| compound | symmetry | case | functional | V/N [Å3/atom] | observed |
|---|---|---|---|---|---|
| C<sub>17</sub>H<sub>14</sub>O<sub>3</sub>S | P-1, no. 2 | - | r2SCAN+rVV10 | 10 | - |
| Tl<sub>2</sub>(C<sub>2</sub>H<sub>2</sub>O<sub>4</sub>)(C<sub>2</sub>O<sub>4</sub>) | P2<sub>1</sub>/c, no. 14 | - | r2SCAN+rVV10 | 12 | - |
| Al2 Mg1 Si2 | P-3m1, no. 164 | - | r2SCAN-L | 19 | - |
| Ag2 Ir1 Sc4 Zn1 | R-3m, no. 166 | under 4 GPa pressure | PET-MAD-S 1.6 (machine-learned potential) | 18 | - |
| TmCuO2 | Pnnm | - | DFT-r2SCAN | 13 | - |
| ZrGeO<sub>4</sub> (zirconium germanate) | I4<sub>1</sub>/a, no. 88 | - | DFT-r2SCAN | 10 | volume = 10.41 Å³/atom (diffraction) |
| ScRuPdAl | Pmmm | - | DFT-r2SCAN | 15 | - |
| Ca1 Co1 O10 Si4 | Ccce, no. 68 | - | r2SCAN+U | 13 | - |
| Ag1 In3 Ti4 | I4/mmm, no. 139 | - | DFT-r2SCAN | 19 | - |
| Y3MgAu4 | R-3m | - | DFT-r2SCAN | 22 | - |
| Ag2 Au3 Ga2 | C2/m, no. 12 | - | DFT-r2SCAN | 18 | - |
| L12 Ni<sub>3</sub>Sn | Pm-3m, no. 221 | - | DFT (LDA) | 12 | volume = 13.03 Å³/atom (diffraction) |